When RhTe2 (C2/m) is calculated with phonons alone in PBEsol, at 300 K, the mean free path of electrons at 300 K is 21.0 nm.
Experiment gives Ga2HgS4 (I-4) a volume of 22.21 Å³/atom (diffraction). We ran r²SCAN on defect chalcopyrite Ga2HgS4 and found that its volume is 22.9 Å³/atom.